1. trigonal GaLaTeO6 (P312, no. 149): DFT (r2SCAN) average volume per atom 13.4 Å^3/atom
2. WZn3 (Pm-3m): DFT (r2SCAN) average volume per atom 13.9 Å^3/atom
3. orthorhombic SnCdSBr2 (Cmcm, no. 63): r2SCAN+rVV10 theoretical density 5.19 g/cm3, energy relative to competing phases -5 meV per atom, cohesive energy of the solid 3.01 eV per atom [observed: SnCdSBr2 (orthorhombic): density 5.227 g/cm³ (calculated from X-ray cell)]
4. orthorhombic AlKS2 (P212121, no. 19): HSEsol calculated band-gap energy 4.82 eV
5. CaRuO3 (Pnma): DFT (PBE) average volume per atom 11.6 Å^3/atom [observed: volume 11.29 Å³/atom (diffraction)]
6. Ba2CuSb2 (Ibam): the learned potential PET-MAD, at its own relaxed structure and not DFT's volume after relaxation with a machine-learning potential only 34.72 Å^3/atom, E_form (relaxed and evaluated with an ML potential) -0.950 eV per atom, ΔE_hull from MLFF-only structural relaxation 61 meV per atom
7. tetragonal Pt2SrGeSi (I4mm, no. 107): DFT (r2SCAN) theoretical density 9.98 g/cm3, cohesive energy of the solid 5.20 eV per atom, DOS at the Fermi level 0.49 per eV per atom
8. monoclinic V2Rb2O5 (C2/m, no. 12): r2SCAN+rVV10 net magnetic moment μ 0.00 μB per atom
9. rhombohedral IrRh2Re2 (R3m, no. 160): DFT (r2SCAN) theoretical density 18.08 g/cm3, cohesive energy of the solid 6.76 eV per atom, DOS at the Fermi level 0.79 per eV per atom
10. half-Heusler NiScSb: DFT (PBEsol) G_VRH 72.44 GPa, aggregate Young's modulus Y (VRH) 179.5 GPa, elastic modulus C11 216.7 GPa, elastic modulus C12 63.59 GPa, elastic modulus C44 69.82 GPa
11. sphalerite-type cadmium telluride, Hg_Cd center, substituted fraction x = 1/16: PBEsol+D3 (remark: doubtful: it includes the strain energy of another functional's geometry) energy of substitution 0.49 eV
12. tetragonal germania (P42/mnm, no. 136), cell parameters taken from OsO2: DFT (PBEsol) mean nearest-neighbour (NN) spacing 1.934 Å, mean bond length between the Ge site and its 6 nearest neighbours 1.987 Å
13. ThOs2O6 (P21/m): DFT (r2SCAN) net magnetic moment μ 0.00 μB per atom
14. InAuCuSb (P3m1): DFT (r2SCAN) lowest optical phonon frequency at Γ (imaginary shown as negative) 77.95 cm⁻¹
15. orthorhombic ordered GeTe0.5Se0.5 (Pmc21, no. 26): r2SCAN+D4 theoretical density 5.53 g/cm3, energy relative to competing phases 49 meV per atom
16. cubic Hg4Ir (Im-3m, no. 229): anisotropic Eliashberg theory in PBEsol T_c (aniso. Eliashberg) 0.9 K